DFT results

Calculations on the (0 1 0) face of orthorhombic Ir₂V₂Ge₉ [#44] with r2SCAN meta-GGA yield a work function of 4.58 eV. With GGA-PBEsol, we obtain for orthorhombic NiPtFe [#38] a density of states within about 0.2 eV of the Fermi level of 0.793 states/eV per atom, a spin polarisation near the Fermi level of -55.28 % and a largest spin moment on one atom of 2.850 μB. With r2SCAN meta-GGA, we obtain for orthorhombic W₂Bi₂O₉ [#60] (remark: without LO-TO splitting) a highest zone-center phonon frequency of 1025 cm-1. Calculations on monoclinic Ag₇Te₂S₂ [#12] with r2SCAN meta-GGA yield a mean interband ε2 from 800 to 2500 nm of 7.3. With MACE-MPA-0 (machine-learned potential), we obtain for Ta2ZrWC2 [P3m1] a lowest optical phonon at the zone centre (negative if imaginary) of 46.54 cm⁻¹. With HSE06 hybrid DFT, we obtain for triclinic C₁₆H₁₂N₂NiO₅ [#2] a calculated least direct gap of 3.56 eV. With r2SCAN meta-GGA, we obtain for tetragonal Cu₄PtY₅ [#123] a calculated band gap with spin-orbit coupling of 0.00 eV. Calculations on an iron dopant on a zinc site (FeZn) in tetragonal ZnBeGe₂As₄ [#82] (in the growth that favours it most) with r2SCAN with HSE06 band edges yield a formation energy with Fermi level in mid gap of 0.68 eV. Calculations on Ca3Al2Si3O12 [Ia-3d] with HSE06+D3 yield a volume of 10.2 Å³/atom. Measurements on it find a volume of 9.77 Å³/atom (100 K, diffraction). With r2SCAN meta-GGA, we obtain for orthorhombic Ca₃BCNCl₂ [#62] (at 300 K) a median speed (heat carriers along the worst direction) of 2.3 km/s and a median lifetime (heat carriers along the worst direction) of 4.8 ps. With r2SCAN+rVV10, we obtain for tetragonal InAg₃Ba₂Sb₄ [#115] an interband ε2 (0.5 eV) of 8.7, an interband ε2 (0.75 eV) of 7.2, an interband ε2 (1 eV) of 9.4, an interband ε2 (1.25 eV) of 8.7, an interband ε2 (1.5 eV) of 11 and an interband ε2 (2 eV) of 14. Calculations on cubic RhRuHfSc [#216] with r2SCAN meta-GGA yield a formation energy of -0.93 eV/atom. Calculations on the (1 0 0) face of triclinic MoMg₃N₄ [#2] with r2SCAN meta-GGA yield a surface ionization energy of 4.81 eV. Calculations on OsO2 [P42/mnm] with r2SCAN meta-GGA yield a wavelength (dip in reflectance) of 430 nm and a reflectance (dip in reflectance) of 3 %. With r2SCAN meta-GGA, we obtain for Li3Mg5PbBi3 [R3m] a net magnetic moment of 0.00 μB/atom. Calculations on alpha-PbO2-type CaCl₂ with PET-OMAD-S (machine-learned potential) yield an elastic Debye temperature of 234.6 K. With r2SCAN meta-GGA, we obtain for CoIr [P-6m2] a width of hyperbolic range of 0.00 eV and a mean interband ε2 from 800 to 2500 nm of 37. Calculations on orthorhombic Ni₄Ti₂P₃ [#38] with r2SCAN+rVV10 yield a net magnetic moment of 0.00 μB/atom. Calculations on hexagonal SnCdYb [#189] with r2SCAN meta-GGA yield a rms displacement at 298 K (Yb, c) of 0.101 Å, a rms displacement at 298 K (Yb, perpendicular to c) of 0.108 Å, a rms displacement at 298 K (Cd, c) of 0.128 Å, a rms displacement at 298 K (Cd, perpendicular to c) of 0.113 Å, a rms displacement at 298 K (Sn, c) of 0.095 Å and a rms displacement at 298 K (Sn, perpendicular to c) of 0.101 Å. Calculations on cubic AuCa₃Sr [#221] with r2SCAN meta-GGA yield a site moments (Sr) of -0.09 μB. Calculations on trigonal GaFe₈Zr₃ [#156] with r2SCAN meta-GGA yield a mean Bader charge (Zr) of 1.38 e, a mean Bader charge (Fe) of -0.49 e and a mean Bader charge (Ga) of -0.18 e. With r2SCAN meta-GGA, we obtain for tetragonal Cu₄Te₂SCl [#121] a formation energy of -0.27 eV/atom. With r2SCAN meta-GGA, we obtain for the (2 0 1̄) face of monoclinic Al₃Pd₄La₂ [#12] (remark: perhaps lowered by a distortion) a surface energy of 1.17 J/m2. Calculations on tetragonal Pd₂RhNb [#139] with r2SCAN meta-GGA yield a colour CIELAB (L*) of 83, a colour CIELAB (a*) of 0.00, a colour CIELAB (b*) of -2 and a colour CIELAB (C*) of 2. Calculations on orthorhombic SnZrTe₄ [#36] with r2SCAN+rVV10 yield an electron mass (along a) of 0.32 m_e, an electron mass (along c) of 0.57 m_e and an electron mass (along b) of 0.59 m_e. With MACE-MPA-0 (machine-learned potential), we obtain for the (112̄0) face of hexagonal InSr₃O [#194] (10.9 Å film) a surface energy of 0.58 J/m2. Calculations on Mg3Se2Te [Imm2] with B3LYP yield a lowest optical phonon at the zone centre (negative if imaginary) of 68.01 cm⁻¹. Calculations on alpha-Rb2Te [Pnma] with r2SCAN+rVV10 yield an elastic constant (C44) of 4.8 GPa, an elastic constant (C55) of 7.1 GPa and an elastic constant (C66) of 7.4 GPa. With r2SCAN+rVV10, we obtain for the (111) surface of Cs2PtCl4 [P4/mmm] (ending in Cl over Cs2PtCl2) a filled surface states above valence top of 0.25 eV and a tensile surface stress averaged over directions of 0.1 N/m. With PET-OMat-S (machine-learned potential), we obtain for rhombohedral ordered Hg₀.₇₅Zn₀.₂₅S₀.₂₅Te₀.₇₅ [#160] an elastic constant C44 of 12.62 GPa, a Poisson's ratio (Hill average) of 0.327, a longitudinal speed of sound in a polycrystal of 2.885 km/s, a transverse speed of sound in a polycrystal of 1.463 km/s and an elastic Debye temperature of 152.9 K. Calculations on rhombohedral MgAg₃Na₃Br₈ [#166] with r2SCAN+rVV10 yield a mean Bader charge (Na) of 0.87 e, a mean Bader charge (Ag) of 0.54 e, a mean Bader charge (Mg) of 1.71 e and a mean Bader charge (Br) of -0.74 e. Calculations on tetragonal ZnPt₂Mo [#123] (on the lattice of MoRh2Zn) with vdW-DF-cx yield a lowest optical phonon at the zone centre (negative if imaginary) of 109.5 cm⁻¹.